{"compound": "B₂LaPt₆", "space_group": "P6/mmm", "method": "r2SCAN, harmonic", "lowest zone-center optical phonon frequency from r2SCAN (imaginary modes shown as negative) [cm^-1]": 81, "r2SCAN wavenumber of the highest optical mode at Γ excluding the non-analytical term [cm^-1]": 610, "lowest cell-doubling phonon frequency (r2SCAN, negative if imaginary) [cm^-1]": 38, "r²SCAN minimum phonon frequency (negative if imaginary, otherwise set to 0) [cm^-1]": 0, "highest lattice vibrational frequency from the r2SCAN meta-GGA [cm^-1]": 615, "r2SCAN phonon frequency averaged over all modes [cm^-1]": 213}
{"compound": "VMo2", "space_group": "P-3m1", "method": "r2SCAN, harmonic", "lowest zone-center optical phonon frequency from r2SCAN (imaginary modes shown as negative) [cm^-1]": 224, "r2SCAN wavenumber of the highest optical mode at Γ excluding the non-analytical term [cm^-1]": 261, "lowest cell-doubling phonon frequency (r2SCAN, negative if imaginary) [cm^-1]": 132, "r²SCAN minimum phonon frequency (negative if imaginary, otherwise set to 0) [cm^-1]": 0, "highest lattice vibrational frequency from the r2SCAN meta-GGA [cm^-1]": 301, "r2SCAN phonon frequency averaged over all modes [cm^-1]": 219}
{"compound": "tetragonal strontium nickel tungstate", "method": "harmonic phonons (r2SCAN, with PBEsol+U's Born charges)", "lowest zone-center optical phonon frequency from r2SCAN (imaginary modes shown as negative) [cm^-1]": 32, "r2SCAN wavenumber of the highest optical mode at Γ excluding the non-analytical term [cm^-1]": 842, "lowest cell-doubling phonon frequency (r2SCAN, negative if imaginary) [cm^-1]": 32, "r²SCAN minimum phonon frequency (negative if imaginary, otherwise set to 0) [cm^-1]": 0, "highest lattice vibrational frequency from the r2SCAN meta-GGA [cm^-1]": 842, "r2SCAN phonon frequency averaged over all modes [cm^-1]": 322, "expt.": "highest zone-centre phonon 850 cm⁻¹ (powder, Raman)"}
{"compound": "Al₃C₃Ti", "space_group": "P6₃/mmc", "method": "r2SCAN, harmonic", "lowest zone-center optical phonon frequency from r2SCAN (imaginary modes shown as negative) [cm^-1]": 122, "r2SCAN wavenumber of the highest optical mode at Γ excluding the non-analytical term [cm^-1]": 847, "lowest cell-doubling phonon frequency (r2SCAN, negative if imaginary) [cm^-1]": -74, "r²SCAN minimum phonon frequency (negative if imaginary, otherwise set to 0) [cm^-1]": -74, "highest lattice vibrational frequency from the r2SCAN meta-GGA [cm^-1]": 877}
{"compound": "N₄Sc₅", "space_group": "C2/m", "method": "r2SCAN, harmonic", "lowest zone-center optical phonon frequency from r2SCAN (imaginary modes shown as negative) [cm^-1]": 207, "r2SCAN wavenumber of the highest optical mode at Γ excluding the non-analytical term [cm^-1]": 584, "lowest cell-doubling phonon frequency (r2SCAN, negative if imaginary) [cm^-1]": 114, "r²SCAN minimum phonon frequency (negative if imaginary, otherwise set to 0) [cm^-1]": 0, "highest lattice vibrational frequency from the r2SCAN meta-GGA [cm^-1]": 587, "r2SCAN phonon frequency averaged over all modes [cm^-1]": 361}
{"compound": "RbW4O12", "space_group": "Im-3m", "method": "r2SCAN, harmonic", "lowest zone-center optical phonon frequency from r2SCAN (imaginary modes shown as negative) [cm^-1]": -86, "r2SCAN wavenumber of the highest optical mode at Γ excluding the non-analytical term [cm^-1]": 938, "lowest cell-doubling phonon frequency (r2SCAN, negative if imaginary) [cm^-1]": -59, "r²SCAN minimum phonon frequency (negative if imaginary, otherwise set to 0) [cm^-1]": -86, "highest lattice vibrational frequency from the r2SCAN meta-GGA [cm^-1]": 997}
{"compound": "Ho2PoS2", "space_group": "Immm", "system": "element: Po", "method": "r2SCAN+rVV10, harmonic", "lowest zone-center optical phonon frequency from r2SCAN (imaginary modes shown as negative) [cm^-1]": 24, "r2SCAN wavenumber of the highest optical mode at Γ excluding the non-analytical term [cm^-1]": 317, "lowest cell-doubling phonon frequency (r2SCAN, negative if imaginary) [cm^-1]": -5, "r²SCAN minimum phonon frequency (negative if imaginary, otherwise set to 0) [cm^-1]": -5, "highest lattice vibrational frequency from the r2SCAN meta-GGA [cm^-1]": 347}